Simulation summary

- Ca(V<sub>0.125</sub>Al<sub>0.875</sub>)<sub>2</sub>O<sub>4</sub> (space group Pnma, No. 62), random alloy: r2SCAN+U atomic volume 9.6 Å3/atom
- LiScO2 (space group Pnma): r2SCAN crystal density 3.44 g/cm^3, decomposition energy ΔE<sub>d</sub> (compound minus competing phases) 33 meV atom⁻¹, cohesive energy E<sub>c</sub> 6.04 eV per atom
- tetragonal SrCu<sub>2</sub>O<sub>2</sub> (space group I4<sub>1</sub>/amd, No. 141): r2SCAN+D4 lowest zone-center optical phonon frequency (negative if imaginary) 56.05 1/cm, long-wavelength index of refraction (isotropic average) 2.364, double refraction (n<sub>e</sub> − n<sub>o</sub>) -0.071
- orthorhombic strontium thioindate (space group Fddd, No. 70), Sr<sub>In</sub> center, 32h position, fractional coordinates 0.09, 0, 0.95: r2SCAN+rVV10 with HSE06 band edges (remark: further charges may be stable) PL FWHM (300 K, electron capture, initial charge 0) 0.47 eV
- KMo(BO3)2 (space group R-3): r2SCAN+U m<sub>e</sub>* in the ab plane 1.4 m_0, electron effective mass along the c axis 44 m_0
- triclinic C<sub>12</sub>H<sub>12</sub>Br<sub>2</sub>CdN<sub>2</sub>O<sub>2</sub> (space group P-1, No. 2): r2SCAN and r2SCAN+rVV10 high-frequency dielectric constant 3.34, ε<sub>0</sub> − ε<sub>∞</sub> 1.47, n 1.83, birefringence 0.334, sub-gap reflectivity R 0.086, clamped-ion polarisability 32.8 Å³ per formula unit
- Rh(110) on an InPO<sub>4</sub>(112) substrate: r2SCAN+rVV10 smallest cross-interface atomic separation 2.08 Å, interface dipole potential -1.63 eV
- Ag2BiSbSe4 (space group I-4m2): r2SCAN reflectivity at 450 nm 61 %, reflectivity at 550 nm 56 %, reflectivity at 633 nm 58 %, reflectivity at 650 nm 57 %
- monoclinic sodium metathioantimonite (space group C2/c, No. 15): MACE-MPA-0 (machine-learned potential) atomic volume 25.0 Å3/atom [experiment: NaSbS2 (P-1): volume 23.95 Å³/atom (diffraction)]
- tetragonal TiVCrFe (space group P4mm, No. 99): r2SCAN Cr-site field-gradient asymmetry parameter 0.00, abs(C<sub>Q</sub>) for Cr 8.64 MHz, highest nuclear quadrupole resonance frequency of chromium 4.32 MHz, iron electric field gradient (V<sub>zz</sub>) -2.63 ×10²¹ V/m², Fe-site field-gradient asymmetry parameter 0.00
- triclinic C<sub>14</sub>H<sub>12</sub>CuN<sub>6</sub>O<sub>2</sub>S<sub>2</sub> (space group P-1, No. 2): r2SCAN+rVV10 NN N–H separation 1.02 Å, NN C–H separation 1.08 Å, NN C–N separation 1.18 Å, NN C–O separation 1.26 Å, NN C–S separation 1.63 Å, NN Cu–N separation 1.94 Å
- tetragonal VRu (space group P4/mmm, No. 123): LDA density of states within about 0.2 eV of the Fermi energy 1.542 states/eV per atom, ⟨v<sub>F</sub>⟩ 3.174 10⁵ m/s
- Y2AuO2 (space group I4/mmm): r2SCAN yttrium electric field gradient (V<sub>zz</sub>) 2.87 ×10²¹ V/m², Y-site field-gradient asymmetry parameter 0.00, oxygen electric field gradient (V<sub>zz</sub>) 1.15 ×10²¹ V/m², O-site field-gradient asymmetry parameter 0.00, abs(C<sub>Q</sub>) for O 0.712 MHz, highest nuclear quadrupole resonance frequency of oxygen 0.214 MHz
- Ba2ScGeO6 (space group Fm-3m): r2SCAN T<sub>Curie</sub> 130 K, mean-field critical temperature 170 K, paramagnetic Curie–Weiss temperature 170 K, energy span of the magnon dispersion 797 meV
- orthorhombic VNiP (space group Pnma, No. 62): r2SCAN net magnetic moment μ 0.00 μ_B/atom
- monoclinic C<sub>14</sub>H<sub>8</sub>CdN<sub>4</sub>O<sub>4</sub> (space group P2<sub>1</sub>/c, No. 14): r2SCAN+rVV10 shifted to the HSE06 gap long-wavelength refractive index 1.82, high-frequency dielectric constant 3.30, refractive index at 589 nm 1.86, long-wavelength birefringence 0.251, refractive-index anisotropy at 589 nm 0.285, reciprocal dispersive power 23
- tetragonal Ag<sub>5</sub>InSn (space group P4/mmm, No. 123), Vac<sub>Sn</sub>[0] center, calculated in a cell of 28 atoms: r2SCAN+SOC (remark: doubtful) density of states within about 0.4 eV of the Fermi energy 0.350 states/eV per atom
- hcp cobalt metal (space group P6<sub>3</sub>/mmc, No. 194), uniaxial strain ∥ [1-100]: +2%: LDA lowest zone-center optical phonon frequency (negative if imaginary) 165.2 1/cm
- triclinic TlMnF<sub>6</sub> (space group P-1, No. 2): r2SCAN+U shifted to the HSE06 gap long-wavelength refractive index 1.64, high-frequency dielectric constant 2.68, refractive index at 589 nm 1.67, long-wavelength birefringence 0.090, refractive-index anisotropy at 589 nm 0.103, reciprocal dispersive power 27
- tetragonal LiLuCu<sub>2</sub>F<sub>8</sub> (space group I422, No. 97): HSE06 theoretical E<sub>g</sub> 5.53 eV
- cubic antiperovskite Mg<sub>3</sub>SbN: an independent-particle absorption spectrum (r2SCAN+rVV10, shifted to G0W0's gap) IPA birefringence Δn(0) in the static limit 0.000, difference in optical absorption threshold between polarizations 0.00 eV, static refractive index in the independent-particle approximation 3.08, IPA optical dielectric constant 9.51, theoretical energy of the absorption threshold above the fundamental gap 0.11 eV
- trigonal SrCaCdBr<sub>6</sub> (space group P-31c, No. 163): HSE06 theoretical E<sub>g</sub> 4.69 eV
- triclinic RbNTeO<sub>3</sub>F<sub>4</sub> (space group P-1, No. 2): r2SCAN crystal density 3.72 g/cm^3
- tetragonal HfPtPd<sub>2</sub> (space group I4/mmm, No. 139): PBEsol B<sub>0</sub> 215 GPa